Computed values

## Mg$_3$BN$_3$ [P4/mmm, #123], Ag substitutional on Mg (4-fold site), 1/24 substitution
PBEsol0 results
remark: doubtful
theoretical widest band gap in the vicinity of the Fermi level: 1.212 eV

## MgZn7S7Se [P3m1], neutral S vacancy (site 7 of 7), 48-atom cell
HSE06 results
theoretical widest band gap in the vicinity of the Fermi level: 2.594 eV
theoretical gap between the highest occupied and lowest unoccupied levels: 2.594 eV

## SiO2 [Ibam]
SOGGA results
theoretical widest band gap in the vicinity of the Fermi level: 5.631 eV
theoretical gap between the highest occupied and lowest unoccupied levels: 5.631 eV
experiment: SiO2 (amorphous): band gap = 9.3 eV (photoconductivity)

## In$_6$Ga$_2$PtO$_8$ [Fm$\bar{3}$m, #225], Al substitutional on Ga, 1/4 substitution
HISS results
theoretical widest band gap in the vicinity of the Fermi level: 2.210 eV
theoretical gap between the highest occupied and lowest unoccupied levels: 2.210 eV

## Al$_7$N$_2$As$_5$ [Cm, #8], Te substitutional on As (site 3 of 3), 1/10 substitution
HSE06 results
theoretical widest band gap in the vicinity of the Fermi level: 0.216 eV
theoretical gap between the highest occupied and lowest unoccupied levels: 0.000 eV

## Fr$_2$NaFeCl$_6$ [Fm$\bar{3}$m, #225]
HSE06 results
theoretical widest band gap in the vicinity of the Fermi level: 2.985 eV
theoretical gap between the highest occupied and lowest unoccupied levels: 2.985 eV
maximum spin magnetic moment on a single atom: 4.122 μ_B

## ordered In$_{0.125}$Al$_{0.875}$P$_{0.125}$As$_{0.875}$ [Cm, #8]
DD-RSH-CAM results
theoretical widest band gap in the vicinity of the Fermi level: 2.148 eV
theoretical gap between the highest occupied and lowest unoccupied levels: 2.148 eV

## lithium niobate-type MgTiO$_3$
r2SCAN results
theoretical widest band gap in the vicinity of the Fermi level: 3.840 eV
theoretical gap between the highest occupied and lowest unoccupied levels: 3.840 eV
experiment: MgTiO3 (geikielite, R-3): band gap = 3.7 eV

## CsAgSe4 [P212121], neutral Se vacancy (next to 2 Ag and 1 Se), 24-atom cell
HSE06 results
theoretical widest band gap in the vicinity of the Fermi level: 1.891 eV
theoretical gap between the highest occupied and lowest unoccupied levels: 1.891 eV
experiment: undoped CsAgSe4 (P212121): band gap = 1.63 eV (optical diffuse reflectance)

## LiLa$_2$FeO$_6$ [R$\bar{3}$, #148], Ga substitutional on Fe, 1/4 substitution
HSE06 results
remark: not the ground state
theoretical widest band gap in the vicinity of the Fermi level: 1.711 eV
theoretical gap between the highest occupied and lowest unoccupied levels: 0.000 eV
net magnetic moment of the simulation cell (spin only): 7 μ_B
maximum spin magnetic moment on a single atom: 2.744 μ_B

## Li2CoSnS4 [Pc], neutral S vacancy (site 1 of 4), 32-atom cell
HSE06 results
theoretical widest band gap in the vicinity of the Fermi level: 2.515 eV
theoretical gap between the highest occupied and lowest unoccupied levels: 2.515 eV
net magnetic moment of the simulation cell (spin only): 12 μ_B
maximum spin magnetic moment on a single atom: 2.592 μ_B
experiment: undoped Li2CoSnS4 (monoclinic, Pc): band gap = 2.42 eV